Simulation summary

## NaInO2 (sodium indium oxide) (space group R-3m), valence-band holes
HSE06 + SOC results
Seebeck coefficient at 900 K (doping 1e+18 per cm³): 922 μV/K
Seebeck coefficient at 900 K (doping 1e+19 per cm³): 723 μV/K
Seebeck coefficient at 900 K (doping 1e+20 per cm³): 525 μV/K
Seebeck coefficient at 900 K (doping 1e+21 per cm³): 326 μV/K

## Ba2In2Ge (barium indium germanide) (space group C2/m)
r2SCAN meta-GGA results
reflectance (450 nm): 43 %
reflectance (550 nm): 45 %
reflectance (633 nm): 44 %
reflectance (650 nm): 45 %

## BaAg2GeTe3S (space group P1)
r2SCAN + SOC results
remark: The undoped crystal's own electrons and holes change the coefficient by 10 μV/K or more up to 10¹⁹ per cm³ at 600 K and up to 10¹⁹ at 900 K, and the second set's often at heavier doping and lower temperature too. Those values, of which some even have their sign reversed, hang on the gap, and on giving electrons and holes the same relaxation time. r2SCAN usually makes a gap too narrow. HSE06 gives these bands a gap of 0.65 eV
undoped Seebeck coefficient with scattering by density of states (300 K): -123 μV/K
undoped Seebeck coefficient with scattering by density of states (600 K): -88 μV/K
undoped Seebeck coefficient with scattering by density of states (900 K): -68 μV/K

## thiospinel FeCr2S4
BLYP results
spin moment of Fe: 3.04 μB
spin moment of Cr: 2.62 μB
expt.: ordered moment 4.2 μB (powder, for Fe, neutron diffraction), ordered moment 2.64 μB (for Cr, at 4 K, by neutron diffraction, on a powder)

## ε-Fe5Al8, (110) facet, slab: large
learned potential, on a structure that it relaxed and DFT didn't results
adsorption energy of H by a learned potential, on a structure that it relaxed and DFT didn't: -0.36 eV
adsorption energy of CH3 by a learned potential, on a structure that it relaxed and DFT didn't: 0.58 eV
adsorption energy of H less that of CH3 by a learned potential, on a structure that it relaxed and DFT didn't: -0.94 eV

## TaO2 (space group Pbca)
r2SCAN + SOC results
remark: The undoped crystal's own electrons and holes change the coefficient by 10 μV/K or more up to 10²¹ per cm³ at 300 K, up to 10²¹ at 600 K and up to 10²¹ at 900 K, and the second set's often at heavier doping and lower temperature too. Those values, of which some even have their sign reversed, hang on the overlap, and on giving electrons and holes the same relaxation time. r2SCAN can close a real gap
undoped Seebeck coefficient (a, 300 K): 21 μV/K
undoped Seebeck coefficient (a, 600 K): 28 μV/K
undoped Seebeck coefficient (a, 900 K): 17 μV/K
undoped Seebeck coefficient (b, 300 K): -9 μV/K
undoped Seebeck coefficient (b, 600 K): -5 μV/K
undoped Seebeck coefficient (b, 900 K): -14 μV/K

## ScNi4P2 (scandium nickel phosphide) (space group P42/mnm)
r2SCAN meta-GGA results
phonon-limited resistivity at 300 K along the best direction in r2SCAN, with any correction for spin-orbit coupling: 32.82 μΩ cm

## Mg-Ga-Al compound MgGa3Al2 (space group Cmmm)
r2SCAN meta-GGA results
remark: metallic, and in good metals electrons carry most of the heat
bulk over shear modulus: 3.65
longitudinal sound speed: 4.38 km/s
transverse sound speed: 1.96 km/s
mean sound speed: 2.21 km/s
Debye temperature: 255 K
minimum lattice thermal conductivity: 0.69 W/(m K)